1. TlInS2(0001)/MoSe2(0001) interface: r²SCAN+rVV10 work of separation (WoS) 0.21 J m⁻², shortest interatomic distance across the interface 3.52 Å, potential step due to the interface dipole -0.11 eV
2. Zr3N2 (space group R-3m), +2.4% uniaxial strain along [1-100], other dimensions held: HSEsol theoretical band-gap energy 0.00 eV
3. TeSe2 (space group C2, no. 5), +1.6% uniaxial strain along [010], other dimensions held: HSE06+D3 (remark: without LO-TO splitting) maximum zone-center phonon frequency (no LO-TO splitting) 236 cm⁻¹
4. Ni3ZnB2 (space group C2/m, no. 12): r²SCAN plasma frequency ω_p 3.76 eV, v_F,rms 3.98 ×10⁵ m/s, product of electrical resistivity ρ and carrier mean free path λ 14.9 ×10⁻¹⁶ Ω m², smallest principal plasma frequency 3.11 eV, largest principal plasma frequency 4.34 eV, ρ × λ (best axis) 11.3 ×10⁻¹⁶ Ω m²
5. ferroelectric orthorhombic HfO2(100)/Ni(100) interface: r²SCAN+rVV10 (remark: this method missed its lab check) film-normal component of the film material's bulk static dielectric tensor 18.5, bulk-crystal electronic permittivity of the film material in the film's out-of-plane direction 4.67
6. Ba8AuBi5 (space group I-4): r²SCAN+rVV10 Bi 6p orbital occupancy per atom 4.9, occupied Bi 6p band center relative to the valence band maximum -0.90 eV
7. RbNa2SbS4 (space group I-42m, no. 121): r²SCAN+rVV10 shifted to the HSE06 gap static refractive index n(0) 1.99, electronic contribution to the dielectric constant 3.94, index of refraction at 589 nm 2.06, zero-frequency electronic birefringence Δn(0) 0.033, birefringence Δn at 589 nm 0.036, V_d 17
8. HfNiPtPd (space group Pmmm, no. 47): SevenNet-l3i5 (machine-learned potential) lowest zone-centre optic mode frequency (negative when imaginary) 94.13 cm⁻¹
9. Hf4AuZnC2 (space group P-6m2): LDA density of states within about 0.2 eV of the Fermi energy 0.587 states/eV per atom
10. Mg3RhAg (space group Cmcm): r²SCAN plasma frequency ω_p 5.66 eV, v_F,rms 7.66 ×10⁵ m/s, product of electrical resistivity ρ and carrier mean free path λ 12.4 ×10⁻¹⁶ Ω m², smallest principal plasma frequency 4.67 eV, largest principal plasma frequency 6.13 eV, ρ × λ (best axis) 10.1 ×10⁻¹⁶ Ω m²
11. Y3RuGa3Si2 (space group P-62m, no. 189): r²SCAN Y 4d orbital occupancy per atom 2.1, normalized first moment of the occupied Y 4d projected density of states about E_F -2.57 eV, Ru 4d orbital occupancy per atom 7.4, normalized first moment of the occupied Ru 4d projected density of states about E_F -1.81 eV, Ga 4s orbital occupancy per atom 1.0, normalized first moment of the occupied Ga 4s projected density of states about E_F -6.76 eV
12. Tl2ReCl6 (space group Fm-3m, no. 225): HISS (remark: not the ground state) maximum site-projected spin moment 2.179 Bohr magnetons
13. K5Pu3O12 (space group P-62m): r²SCAN+U total magnetic moment per atom 0.25 μB per atom
14. FeSn(SeO3)2 (space group P21): r²SCAN+U+rVV10 crystallographic density D_x 5.23 g/cm^3, E_compound − E_competing phases 250 meV atom⁻¹
15. LaPd3Ge2 (space group C2/m, no. 12): r²SCAN average Bader volume of La 21.2 Å3, average Bader volume of Pd 18.8 Å3, average Bader volume of Ge 16.8 Å3
16. YFeGe2O7 (space group C2/m, no. 12): r²SCAN+U B_0 117 GPa
17. Mg2Zn4Ga5 (space group Immm, no. 71): r²SCAN crystallographic density D_x 5.78 g/cm^3
18. Zn2P2O7 (space group C2/c): SevenNet-0 (machine-learned potential) volume per atom 11.8 Å³/atom; vs measured: volume 10.96 Å³/atom (diffraction)
19. Ba2Nb2O7 (space group Cmc21): r²SCAN (remark: without LO-TO splitting) maximum zone-center phonon frequency (no LO-TO splitting) 862 cm⁻¹
20. Y3Ru2Zn4 (space group C2/m), +3% biaxial strain in the (001) plane: optB88-vdW density of states within about 0.2 eV of the Fermi energy 0.645 states/eV per atom
21. SrBe2N2 (space group I4/mcm, no. 140), V_N: DD-RSH-CAM (remark: further charges may be stable) (3+/2+) thermodynamic transition level above the valence band edge 0.92 eV, (3+/2+) thermodynamic transition level below the conduction band edge 2.92 eV, (2+/+) thermodynamic transition level above the valence band edge 1.54 eV, (2+/+) thermodynamic transition level below the conduction band edge 2.30 eV, (+/0) thermodynamic transition level above the valence band edge 3.80 eV, (+/0) thermodynamic transition level below the conduction band edge 0.04 eV
22. SrGaF6 (space group Fm-3m, no. 225): r²SCAN nearest-neighbour Ga–F distance 1.88 Å, nearest-neighbour Sr–F distance 2.41 Å
23. KInSnCl6 (space group P312, no. 149), 119Sn Mössbauer parameters: r²SCAN+rVV10 δ_IS (Sn, rel. to CaSnO3 or SnO2) 4.42 mm/s, Sn quadrupole splitting -0.22 mm/s, V_zz(Sn) 2.68 ×10²¹ V/m², η of the EFG at Sn 0.00
24. KNaS2O7 (space group P-1, no. 2): r²SCAN Bader partial charge averaged over K sites 0.91 e, Bader partial charge averaged over Na sites 0.91 e, Bader partial charge averaged over S sites 3.99 e, Bader partial charge averaged over O sites -1.40 e
25. amorphous Ge25As15Te60: r²SCAN (remark: a learned potential made the glass) static relative permittivity ε_r 22.484
26. RuPS (space group P21, no. 4): r²SCAN ratio of bulk modulus to shear modulus 1.44, longitudinal sound velocity v_L 7.59 km s⁻¹, sound velocity v_T (shear mode) 4.55 km s⁻¹, mean sound velocity v_m 5.04 km s⁻¹, Debye temp. 607 K, minimum phonon thermal conductivity 1.5 W/(m·K)
27. BiFeO3(11-20)/SiGe(110) interface: r²SCAN+rVV10 work of separation (WoS) 2.63 J m⁻², shortest interatomic distance across the interface 1.66 Å, potential step due to the interface dipole -0.54 eV
28. Sr3Ga2N4 (space group C2/c, no. 15), at 300 K: r²SCAN frequency below which phonons contribute 50% of κ_L in 100 nm grains 66 cm⁻¹, frequency below which phonons contribute 90% of κ_L in 100 nm grains 189 cm⁻¹
29. CrFe2Rh (space group Pmm2, no. 25): r²SCAN volume per atom 12.9 Å³/atom
30. ZrIrSi (space group Pnma): r²SCAN V_zz(Zr) -4.01 ×10²¹ V/m², η of the EFG at Zr 0.13, Zr quadrupolar coupling magnitude 17.0 MHz, frequency of the uppermost Zr NQR line 5.10 MHz, V_zz(Si) 0.61 ×10²¹ V/m²
31. Cs2Sn2ICl5 (space group Amm2, no. 38): r²SCAN+rVV10 shifted to the HSE06 gap static refractive index n(0) 2.18, electronic contribution to the dielectric constant 4.73, index of refraction at 589 nm 2.49, zero-frequency electronic birefringence Δn(0) 0.399, birefringence Δn at 589 nm 0.619, photon energy at which the direct absorption coefficient reaches 1 μm⁻¹ 1.58 eV
32. RbZrVF7 (space group Cmcm, no. 63): r²SCAN+SOC vanadium orbital moment m_orb for S ∥ a -0.031 Bohr magnetons